Reported measurements

In the laboratory, Nd7VSe8O4 (Pbam, Z = 2, diffraction) shows a unit cell volume of 891.1 Å³.
In the laboratory, Ba3Sn2P4 (P21/c, Z = 4, diffraction) shows a unit cell volume of 1103 Å³.
In the laboratory, KHgAs (P63/mmc, Z = 2, diffraction) shows a unit cell volume of 175.4 Å³.
According to lab measurements, ZnO (wurtzite, P63mc, 4 atoms per cell, 300 K) has a unit cell volume of 47.66 Å³.
In the laboratory, CsGd2Ag3Se5 (Cmcm, Z = 4, diffraction) shows a unit cell volume of 1159 Å³.
According to lab measurements, ZnGeN2 (ordered orthorhombic, wurtzite-derived, Pna21, Z = 4, Pna21 setting, x-ray diffraction) has a unit cell volume of 182.8 Å³.
In the laboratory, C7H8 (P-1, Z = 4, 293 K, diffraction) shows a unit cell volume of 528.3 Å³.
In the laboratory, Mg2Nd (Cu2Mg type, Fd-3m, 24 atoms per cell) shows a unit cell volume of 652.7 Å³.
In the laboratory, Nb4As3 (Cmcm, Z = 8, diffraction) shows a unit cell volume of 970.7 Å³.
In the laboratory, CoGa2O4 (alloy, Fd-3m, Z = 8) shows a unit cell volume of 577 Å³.
In the laboratory, BaCeO3 (Pnma, 20 atoms per cell, diffraction) shows a unit cell volume of 340.1 Å³.
In the laboratory, Pb3O4 (P42/mbc, Z = 4, 293 K, diffraction) shows a unit cell volume of 509.5 Å³.
According to lab measurements, Y3Al5O12 (garnet, Ia-3d, Z = 8, powder XRD) has a unit cell volume of 1719 Å³.
According to lab measurements, K3(BO2)3 (R-3c, hexagonal axes, 72 atoms per cell) has a unit cell volume of 1038 Å³.
According to lab measurements, H4C3NO2 (P21/c, Z = 4, 180 K, diffraction) has a unit cell volume of 418.2 Å³.
In the laboratory, CsZn4BP2O11 (P21/m, Z = 2, 296 K, diffraction) shows a unit cell volume of 560.1 Å³.
According to lab measurements, ZrCl2 (R3m, hexagonal axes, 9 atoms per cell, single crystal, single-crystal X-ray diffraction) has a unit cell volume of 191.9 Å³.
According to lab measurements, C8H3Cl3N2O2 (P-1, Z = 2, 174 K, diffraction) has a unit cell volume of 481.7 Å³.
In the laboratory, LiH4C3O2 (P-1, Z = 8, 120 K, diffraction) shows a unit cell volume of 721.1 Å³.
According to lab measurements, La2Rh3Ge5 (U2Co3Si5-type orthorhombic, Ibam, 40 atoms per cell, powder XRD) has a unit cell volume of 746.1 Å³.
In the laboratory, FeI2 (CdI2 type, P-3m1, Z = 1) shows a unit cell volume of 95.27 Å³.
In the laboratory, K3Ta3B2O12 (P-62m, 20 atoms per cell, single crystal, 298 K, X-ray diffraction) shows a unit cell volume of 260.4 Å³.
In the laboratory, FeS2 (pyrite, Pa-3, Z = 4, polycrystal, natural mineral in ore, XRD Rietveld refinement) shows a unit cell volume of 158.4 Å³.
According to lab measurements, Ti2Cu (I4/mmm, Z = 2) has a unit cell volume of 93.47 Å³.
According to lab measurements, BaCdO2 (Pnma, 16 atoms per cell, diffraction) has a unit cell volume of 269.8 Å³.
According to lab measurements, Ta (bcc, Im-3m, 2 atoms per cell, 293 K) has a unit cell volume of 35.81 Å³.
In the laboratory, DyCu4Ag (AuBe5 type, F-43m, 24 atoms per cell, powder, X-ray diffraction) shows a unit cell volume of 359.7 Å³.
According to lab measurements, C4H4NO (P-1, Z = 4, 293 K, diffraction) has a unit cell volume of 362.1 Å³.
According to lab measurements, NiSb2O6 (P-31m, Z = 1, powder XRD) has a unit cell volume of 101.1 Å³.
In the laboratory, C28H16F6PS4 (P-421c, 110 atoms per cell, 298 K, diffraction) shows a unit cell volume of 1225 Å³.
In the laboratory, Rb2KMoF6 (elpasolite, Fm-3m, 40 atoms per cell, powder diffraction) shows a unit cell volume of 707.3 Å³.
According to lab measurements, Sr2RhO4 (K2NiF4 type, I4/mmm, Z = 2, sample not phase-pure, X-ray diffraction) has a unit cell volume of 191.2 Å³.